DFT results

Task: estimate the r²SCAN+U and HSE06 result for ZnFeSn2O6 (P1) (remark: signs depend on the cell's orientation).
Answer: piezoelectric coefficient e11 -0.04 C m⁻², piezoelectric coefficient e12 -0.11 C m⁻², piezoelectric coefficient e13 -0.15 C m⁻², piezoelectric coefficient e14 -0.05 C m⁻², piezoelectric coefficient e15 -0.25 C m⁻² and piezoelectric coefficient e16 -0.02 C m⁻²

Experiment gives YVO4 (I41/amd) a bulk modulus of 130 GPa (powder, high-pressure X-ray diffraction in nitrogen).
Q: What does DFT-r2SCAN give for YVO₄ (yttrium vanadate) (I4₁/amd)?
A: The bulk modulus B_0 is 141 GPa.

Q: What does DFT-r2SCAN give for KCuAlF₆ (Pnma)?
A: The formation enthalpy is -3.05 eV per atom.

Q: What does vdW-DF3-opt2 give for CuNb₈Si₂S₁₆F₆ (P-3m1)?
A: The E_exfol is 8.2 meV/Å^2.

Task: estimate the rVV10 result for ordered SnCl₁.₅Br₀.₅ (Cmcm) (remark: doubtful).
Answer: electron effective mass 0.63 m0

Experimentally, Ti2GeC (P63/mmc) has a resistivity of 30 μΩ cm (211 MAX phase, 300 K).
Q: What does DFT-r2SCAN give for Ti2GeC MAX phase (P63/mmc)?
A: The a-axis resistivity at 300 K is 17 μΩ·cm and the resistivity parallel to c at 300 K is 23 μΩ·cm.

Task: estimate the DFT-r2SCAN result for a random alloy of Pt₀.₂₅₄Co₀.₇₄₆ (Fm-3m).
Answer: ⟨d_NN(Co–Co)⟩ 2.55 Å, average nearest-neighbor distance d(Co–Pt) 2.61 Å and ⟨d_NN(Pt–Pt)⟩ 2.69 Å

Q: What does DFT-r2SCAN give for Mn₂HfS₄ (P4₁22)?
A: The valence band effective density of states N_v at 300 K is 1.6e+19 per cm³, the VB1–VB2 splitting in the spin channel of the VBM is 0.00 eV and the absolute VBM↑–VBM↓ separation is 0.42 eV.

Task: estimate the r²SCAN+rVV10 and r²SCAN result for KSmGeSe₄ (P2₁).
Answer: C44 10.0 GPa, C55 13.4 GPa, C66 14.8 GPa, C15 -8.1 GPa, C25 0.4 GPa and C35 2.1 GPa

Task: estimate the r²SCAN+rVV10 result for NaHBrCl (Cm).
Answer: m_e* (DOS) 0.39 m0, electron effective density of states (Nc) at 300 K 6.2e+18 per cm³, splitting between the lowest and second-lowest conduction bands 1.48 eV, hole eff. mass 2.7 m0, m*_DOS,h 3.4 m0 and valence band effective density of states N_v at 300 K 1.6e+20 per cm³

Q: What does DFT-r2SCAN give for Si (111) covered by TiSi₂?
A: The areal energy density of the interface is 1.34 J/m^2.

Q: What does PBEsol+DMFT at 600 K with a fixed double counting, paramagnetic give for VPd2 (Pnma) (double counting: fixed, bands: pbesol, kelvin: 600)?
A: The DMFT spectral gap in the paramagnetic state is 0.0 eV, the m*/m_band (DMFT) is 2.40, the γ per formula unit (DMFT) is 23.5 mJ/(mol K²), the largest long-lived local moment along one axis in paramagnetic DMFT is 1.50 Bohr magnetons and the maximum DMFT instantaneous local moment √⟨m_z²⟩ is 2.39 Bohr magnetons.

Q: What does DFT-PBEsol give for Ni7Cu2 (P-31m) (at 4 GPa)?
A: The ΔV/V_0 is -1.765 %.

Q: What does r²SCAN+rVV10 shifted to the HSE06 gap give for C13H10BrClN2PdS (P-1)?
A: The refractive index in the long-wavelength limit is 2.11, the ε_∞ is 4.47, the refractive index n (λ = 589 nm) is 2.43, the long-wavelength birefringence is 0.818, the optical anisotropy Δn (589 nm) is 1.342 and the direct-transition absorption onset at α = 1 × 10⁴ cm⁻¹ is 2.33 eV.

Q: What does DFT-PBEsol give for Cd₂₆FeS₂₇ (Fm-3m) (remark: doubtful: the moment doesn't fit the electron count, so bands are partly filled on this k-mesh)?
A: The maximum site-projected spin moment is 3.615 Bohr magnetons.

Q: What does r²SCAN+rVV10 give for K₂VAs₂ (Ibam) (at 300 K)?
A: The κ_L along a in a single 100 nm grain is 0.90 W m⁻¹ K⁻¹, the κ_L along b in a single 100 nm grain is 0.78 W m⁻¹ K⁻¹ and the intragranular κ_lat along the c axis (grain size 100 nm) is 3.5 W m⁻¹ K⁻¹.

Q: What does HISS give for In₅GaAs₂Sb₄ (C2) (+3% biaxial strain in the (001) plane)?
A: The average volume per atom is 32.1 Å^3/atom.

Q: What does DFT-r2SCAN give for Sc₂Zr₃ (R-3m)?
A: The per-atom electron population of the occupied Sc(3d) states is 1.8, the Sc 3d-band center vs. E_F (occupied states) is -1.00 eV, the per-atom electron population of the occupied Zr(4d) states is 3.2 and the Zr 4d-band center vs. E_F (occupied states) is -1.30 eV.

Task: estimate the vdW-DF3-opt2 result for Ba2Ta15O32 (R-3).
Answer: DOS near E_F (about ±0.4 eV) 0.203 states/eV per atom

Q: What does DFT-r2SCAN give for Na₂Sc₂ZrS₆ (C2/m)?
A: The convex hull distance ΔE_hull is 0.0 meV/atom, the E_coh is 5.02 eV per atom and the calculated density is 2.89 g cm⁻³.

Q: What does LDA+SOC give for Hf₂RuCu (P4/mmm)?
A: The calculated electronic band gap is 0.00 eV.

Q: What does r²SCAN+rVV10 give for Zr₃Sn₂S₈ (C2/m)?
A: The electron effective mass is 0.53 m0.

Task: estimate the DFT-HSE06 result for Ba₃BiRuIrO₉ (Cc).
Answer: calculated electronic band gap 1.51 eV

Q: What does rev-vdW-DF2 give for ordered GeS₁.₅Se₀.₅ (Pm)?
A: The bulk modulus B_0 is 39 GPa.

Task: estimate the r²SCAN+U result for CdCr2(P2O7)2 (P-1).
Answer: saturation magnetisation μ_0M_s 0.29 T

Task: estimate the DFT-r2SCAN result for Sr₂Pt₃ZnGa₄ (P-4m2).
Answer: absorption cross section per particle volume (C_abs/V) for a small sphere immersed in water, 400 to 700 nm 26 μm²/μm³ and absorption cross section per particle volume (C_abs/V) for a small sphere immersed in water, 700 to 1350 nm 5.0 μm²/μm³

Q: What does DFT-r2SCAN give for the (101) surface of W2Co (I4/mcm) (9.2 Å film)?
A: The DOS near E_F (about ±0.2 eV) is 0.931 states/eV per atom.

Task: estimate the r²SCAN+rVV10 result for NdMg₂ (110) deposited on AlSb (110) (remark: this method failed a lab check: work of separation).
Answer: W_sep 1.72 J/m^2

Q: What does SevenNet-0 (machine-learned potential) give for a neutral gold-on-copper antisite in LaAuCu₄ (F-43m) (24-atom cell, from the pure elements)?
A: The formation energy is -0.49 eV.

Task: estimate the DFT-r2SCAN result for NpB₁₂ (neptunium dodecaboride) (Fm-3m).
Answer: L* value 72, CIELAB a* 5, CIE 1976 b* coordinate -1 and chroma (C*_ab) 5

Q: What does DFT-HSE06 give for Cr substituting for Si in beta-cristobalite SiO2 (I-42d) (1 in 16)?
A: The lattice constant a is 5.030 Å, the cell parameter along the c axis is 7.356 Å, the ⟨d_NN⟩ (dopant site, 4-fold coordination) is 1.745 Å and the relative change in volume per atom is 0.932 %.

Q: What does vdW-DF3-opt2 give for Pd2Ga2Ge (P-3m1)?
A: The average volume per atom is 16.7 Å^3/atom.